Calculated properties

formula	space group	method	result	observed
Tl3BiS4	I4/mmm, no. 139	DFT-LDA	elastic constant C33 81.65 GPa; elastic constant C44 13.27 GPa; Poisson's ratio (Hill average) 0.359; longitudinal speed of sound in a polycrystal 3.196 km/s; transverse speed of sound in a polycrystal 1.499 km/s; elastic Debye temperature 174.2 K	-
AgCuCl6	R-3	DFT (PBEsol)	elastic constant C33 45.17 GPa; elastic constant C44 9.79 GPa; Poisson's ratio (Hill average) 0.366; longitudinal speed of sound in a polycrystal 2.889 km/s; transverse speed of sound in a polycrystal 1.329 km/s; elastic Debye temperature 159.5 K	-
rock-salt CaTe	Fm-3m	revPBE+D3	elastic constant C33 105 GPa; elastic constant C44 18.6 GPa; elastic constant C66 18.6 GPa	-
gamma-nickel orthosilicate	-	optB86b-vdW	elastic constant C33 344 GPa; elastic constant C44 84.8 GPa; elastic constant C66 84.8 GPa	C44 106 GPa (spinel, single crystal, 298 K)
CaTi2Pt2	I4/mmm	hybrid DFT (HSE06)	elastic constant C33 168.6 GPa; elastic constant C44 40.72 GPa; Poisson's ratio (Hill average) 0.338; longitudinal speed of sound in a polycrystal 4.599 km/s; transverse speed of sound in a polycrystal 2.277 km/s; elastic Debye temperature 280.4 K	-
scheelite yttrium lithium fluoride	-	revPBE	elastic constant C33 134 GPa; elastic constant C44 33.7 GPa; elastic constant C66 23.3 GPa	C33 156 GPa (ultrasonic), C44 40.6 GPa (ultrasonic), C66 17.7 GPa (ultrasonic)
Ti4ZnGa11	P4mm, no. 99	DFT (PBEsol)	elastic constant C33 204.2 GPa; elastic constant C44 67.13 GPa; Poisson's ratio (Hill average) 0.229	-
Ta2Ag2C	R-3m, no. 166	DFT (r2SCAN)	elastic constant C33 223.5 GPa; elastic constant C44 48.89 GPa; Poisson's ratio (Hill average) 0.367; longitudinal speed of sound in a polycrystal 4.190 km/s; transverse speed of sound in a polycrystal 1.920 km/s; elastic Debye temperature 258.6 K	-
spinel manganese ferrite	-	DFT (r2SCAN)	elastic constant C33 226 GPa; elastic constant C44 81.6 GPa; elastic constant C66 81.6 GPa	-
Ca3Al3Si2NbO14	P321	DFT (PBEsol)	elastic constant C33 236.3 GPa; elastic constant C44 44.95 GPa; Poisson's ratio (Hill average) 0.322; longitudinal speed of sound in a polycrystal 6.914 km/s; transverse speed of sound in a polycrystal 3.544 km/s; elastic Debye temperature 519.3 K	-
Sr3STe2	P-3m1, no. 164	DFT (PBEsol)	elastic constant C33 64.29 GPa; elastic constant C44 33.94 GPa; Poisson's ratio (Hill average) 0.244; longitudinal speed of sound in a polycrystal 3.973 km/s; transverse speed of sound in a polycrystal 2.313 km/s; elastic Debye temperature 239.1 K	-
ordered Mg0.25Zn0.75Pd	P4/mmm, no. 123	DFT (r2SCAN)	elastic constant C33 175.1 GPa; elastic constant C44 88.11 GPa; Poisson's ratio (Hill average) 0.311; longitudinal speed of sound in a polycrystal 4.916 km/s; transverse speed of sound in a polycrystal 2.574 km/s; elastic Debye temperature 353.3 K	-
Ta4AuC3	P63/mmc	DFT (PBEsol)	elastic constant C33 437.3 GPa; elastic constant C44 106.9 GPa; Poisson's ratio (Hill average) 0.303	-
orthorhombic perovskite calcium zirconate	-	rev-vdW-DF2	elastic constant C33 257 GPa; elastic constant C44 80.7 GPa; elastic constant C66 92.0 GPa	-
CoNi2InSb	P3m1, no. 156	DFT (r2SCAN)	elastic constant C33 238.4 GPa; elastic constant C44 56.32 GPa; Poisson's ratio (Hill average) 0.326; longitudinal speed of sound in a polycrystal 4.916 km/s; transverse speed of sound in a polycrystal 2.499 km/s; elastic Debye temperature 336.1 K	-
C15 NbCr2	Fd-3m, no. 227	revPBE	elastic constant C33 295 GPa; elastic constant C44 69.5 GPa; elastic constant C66 69.5 GPa	-
MgPd5Te	P4/mmm, no. 123	DFT (PBEsol)	elastic constant C33 189.4 GPa; elastic constant C44 77.66 GPa; Poisson's ratio (Hill average) 0.333; longitudinal speed of sound in a polycrystal 4.729 km/s; transverse speed of sound in a polycrystal 2.368 km/s; elastic Debye temperature 310.1 K	-
LaNiRhSn2	P4/nmm	DFT (PBEsol)	elastic constant C33 154.7 GPa; elastic constant C44 50.06 GPa; Poisson's ratio (Hill average) 0.321; longitudinal speed of sound in a polycrystal 4.481 km/s; transverse speed of sound in a polycrystal 2.300 km/s; elastic Debye temperature 281.0 K	-
NaGaSiO4	I-4	DFT (PBEsol)	elastic constant C33 58.99 GPa; elastic constant C44 36.41 GPa; Poisson's ratio (Hill average) 0.281; longitudinal speed of sound in a polycrystal 5.232 km/s; transverse speed of sound in a polycrystal 2.885 km/s; elastic Debye temperature 401.1 K	-
orthorhombic beryllium silicon nitride	-	hybrid DFT (HSE06)	elastic constant C33 544 GPa; elastic constant C44 168 GPa; elastic constant C66 194 GPa	-